Simulation summary

Compound  Space group  Case  Theory  Remark  Result  experiment
ZnInPSe  R3m, no. 160  -  r2SCAN+rVV10  -  formation energy from the elements -0.6 eV atom⁻¹  -
Ca2Pd2Al3  C2/m  -  r2SCAN  -  stiffness matrix element C$_{44}$ 69.9 GPa; stiffness matrix element C$_{55}$ 37.9 GPa; stiffness matrix element C$_{66}$ 32.4 GPa; stiffness matrix element C$_{15}$ -5.1 GPa; stiffness matrix element C$_{25}$ -1.8 GPa; stiffness matrix element C$_{35}$ 31.0 GPa  -
InAsS$_{4}$  I-4, no. 82  holes  HSE06 + SOC  -  peak thermoelectric power factor per relaxation time at 300 K 22 ×10¹⁰ W/(m K² s); peak thermoelectric power factor per relaxation time at 600 K 39 ×10¹⁰ W/(m K² s); peak thermoelectric power factor per relaxation time at 900 K 46 ×10¹⁰ W/(m K² s)  -
SrAg$_{3}$Si  P4/nmm, no. 129  -  r2SCAN  -  ρλ along the worst axis 19.0 ×10⁻¹⁶ Ω m²  -
ordered CdTe$_{0.8}$Se$_{0.2}$  I-4, no. 82  -  r2SCAN+rVV10  -  theoretical direct band gap 1.11 eV  CdTe0.8Se0.2 (alloy, F-43m): band gap = 1.43 eV (photoluminescence)
MnAlSi  P4/nmm, no. 129  (001) surface plane, film 22.8 angstroms in thickness  LDA  -  electronic DOS in a window of about ±0.2 eV centered on the Fermi energy 0.756 states/eV per atom; spin polarization near E$_{F}$ -44.22 %; maximum local spin moment 1.471 μ_B  -
YZnInSe$_{3}$  Cmcm, no. 63  -  r2SCAN+rVV10 and r2SCAN  -  frequency of the strongest IR mode 149 1/cm; integrated molar absorption coefficient of the strongest IR band 526 km/mol; total IR intensity 1588 km/mol; highest LO frequency of the IR-active modes 244 1/cm  -
LaSb (lanthanum antimonide)  P6$_{3}$/mmc, no. 194  -  BEEF-vdW  -  atomic volume 37 Å³ per atom  LaSb (Fm-3m): volume = 34.17 Å³/atom (diffraction)
RbTlSiSe$_{3}$  C2/m, no. 12  -  r2SCAN+rVV10  -  energy above the convex hull 0.0 meV per atom; atomisation energy per atom 3.54 eV atom⁻¹; D$_{calc}$ 5.00 g cm⁻³; formation energy with SOC -0.834 eV atom⁻¹  -
ordered CdSe$_{0.25}$S$_{0.75}$  Pmn2$_{1}$, no. 31  Se-on-S antisite, Wyckoff site 4b, x = 0.25, y = 0.33, z = 0.11, growth conditions minimizing the defect formation energy  r2SCAN+rVV10 with HSE06 band edges  -  E$_{form}$ (E$_{F}$ at midgap) 0.06 eV  -
CaLaCuGa  F-43m  -  LDA  doubtful: it includes the strain energy of another functional's geometry  formation energy from the elements -0.3 eV atom⁻¹  -
Cu$_{2}$NiF$_{5}$  Cmcm, no. 63  -  r2SCAN+U  -  site-resolved magnetic moment (Cu) 0.42 μ_B; site-resolved magnetic moment (Ni) 1.73 μ_B  -
C$_{6}$H$_{6}$N$_{2}$O$_{2}$S  P2$_{1}$/c, no. 14  -  r2SCAN+rVV10  -  m$_{e}$* 14.00 mₑ  -
Fr$_{2}$NaTmCl$_{6}$  Fm-3m, no. 225  -  HSE06  4f levels left out  theoretical direct band gap 6.74 eV; theoretical band-gap energy (incl. SOC) 6.64 eV; theoretical min. direct gap (incl. SOC) 6.64 eV  -
InSbF$_{4}$  P2$_{1}$/c, no. 14  -  r2SCAN+rVV10 shifted to the HSE06 gap  -  E$_{onset}$ (direct absorption, α = 1/μm) 3.93 eV; theoretical offset of the absorption onset above the band gap 0.10 eV; E$_{onset}$ (direct absorption, α = 10/μm) 4.02 eV; 589 nm absorption coefficient due to k-conserving transitions 0.00 per μm; theoretical maximum power conversion efficiency of a 0.5 μm thick solar cell from direct absorption 0.1 %  -
TlCo$_{2}$O$_{4}$  P2/m, no. 10  -  r2SCAN+U  -  atomic volume 13 Å³ per atom  -